First-principles data

When BaMg2Bi2 (No. 139) is calculated with HSE, the theoretical band gap is 0.56 eV.
When Sc2CuSn6 (No. 65) is calculated with r²SCAN, the theoretical band gap is 0.00 eV.
When SmBiW2O9 (No. 62) (using the r²SCAN-relaxed structure) is calculated with LC-ωPBE (remark: 4f levels left out), the theoretical band gap is 9.45 eV.
When hexaindium heptasulfide (In6S7) (No. 11) (under uniaxial strain of +1.6% in the [010] direction) is calculated with HSE, the theoretical band gap is 0.82 eV. In experiments on unstrained In6S7 (P21/m), the band gap is 0.64 eV (single crystal, electrical conductivity and Hall coefficient against temperature).
When Sr3Sc2HfAs6 (No. 12) is calculated with HSE, the theoretical band gap is 0.00 eV.
We ran evGW0@r²SCAN on Na3In3SeS5 (P31m) and found that its theoretical band gap is 3.14 eV.
When MgSbS2Br (C2/m) is calculated with HSE, the theoretical band gap is 2.63 eV.
We ran r²SCAN+rVV10 on Au4InSb3 (No. 187) and found that its theoretical band gap is 0.00 eV.
When WInO4 (No. 12) is calculated with r²SCAN, the theoretical band gap is 1.02 eV.
We ran HSE on TlIn11(PF6)12 (No. 164) and found that its theoretical band gap is 5.70 eV.
When FrNaPbF6 (No. 149) is calculated with r²SCAN, the theoretical band gap is 4.35 eV.
We ran r²SCAN+U+rVV10 on Na2TlTiBr6 (No. 1) and found that its theoretical band gap is 1.57 eV.
We ran M08-SO on GaAl5P6 (No. 115) (external pressure of 3 GPa) and found that its theoretical band gap is 4.03 eV.
When Sc2HfTe4 (No. 12) is calculated with HSE, the theoretical band gap is 0.00 eV.
We ran GGA-PBEsol on CsAlSi (No. 187) (remark: doubtful: the gap is so narrow that the bands may be crossed or inverted) and found that its theoretical band gap is 0.12 eV.
When Ba7Fe6S14 (No. 15) is calculated with r²SCAN+rVV10, the theoretical band gap is 1.13 eV.
We ran HSE on rock-salt AgF (Fm-3m) and found that its theoretical band gap is 1.36 eV. In the lab, AgF (Fm-3m) shows a band gap of 2.8 eV (rocksalt, indirect).
When the random-alloy phase of CdTe1−xSx (x = 0.257) (No. 216) is calculated with HSE, the theoretical band gap is 1.51 eV.
When Co2Ni5RuGe2Si6 (No. 1) is calculated with HSE, the theoretical band gap is 0.00 eV.
When Cs2MnGeCl6 (Fm-3m) is calculated with HSE, the theoretical band gap is 3.47 eV.
We ran HSE on CeGaSe2 (No. 11) and found that its theoretical band gap is 2.02 eV.
We ran HSE on CdGaWO5 (No. 15) and found that its theoretical band gap is 1.12 eV.
We ran DD-RSH-CAM on AlBiO3 (No. 12) (in the ScBiO3 lattice) and found that its theoretical band gap is 4.92 eV.
When RaGa2GeS6 (P1) is calculated with HSE, the theoretical band gap is 3.82 eV.